Simulation summary

In the lab, Mn (I-43m) shows a volume of 12.21 Å³/atom (298 K, diffraction). We ran MEAM (force field) on manganese metal in Fm-3m and found that its volume is 12.5 Å³/atom.

When AuPO3 in Cc is calculated with HSE06 hybrid DFT, the volume is 20.4 Å³/atom.

We ran r2SCAN meta-GGA on Cu2Ti2SiP in Pmc21 and found that its volume is 13.3 Å³/atom.

We ran r2SCAN meta-GGA on Pd2Ni5Lu12 in Imm2 and found that its volume is 21.6 Å³/atom.

In the lab, TiYGe (P4/nmm) shows a volume of 20.85 Å³/atom (diffraction). We ran DFT (PBEsol) on TiYGe in P4/nmm and found that its volume is 20.4 Å³/atom.

In the lab, K2SiF6 (Fm-3m) shows a volume of 14.99 Å³/atom (diffraction). When hieratite (potassium silicofluoride) is calculated with DFT (PBEsol), the volume is 14.6 Å³/atom.

Experimentally, InP (F-43m) at ambient pressure has a volume of 25.41 Å³/atom (diffraction). When zincblende indium(III) phosphide (at 3 GPa) is calculated with MACE-MPA-0+D3(BJ) (machine-learned potential), the volume is 25.0 Å³/atom.

In the lab, ZrO2 (P42/nmc) at ambient pressure shows a volume of 11.16 Å³/atom (diffraction). We ran DFT-LDA on tetragonal zirconium oxide (at 7.5 GPa) and found that its volume is 10.5 Å³/atom.

We ran r2SCAN meta-GGA on Ba2LiB5O10 in P21/m and found that its volume is 11.7 Å³/atom.

Experimentally, GaP (F-43m) has a volume of 20.24 Å³/atom (diffraction). We ran PBE+D3(BJ) on zincblende gallium(III) phosphide in F-43m and found that its volume is 20.7 Å³/atom.

Experimentally, Li2Se (Fm-3m) has a volume of 18.05 Å³/atom (diffraction). We ran DFT (PBE) on antifluorite lithium selenide and found that its volume is 18.1 Å³/atom.

When ordered Mg0.5Zn0.5Se in Cm is calculated with DFT (PBE), the volume is 25.2 Å³/atom.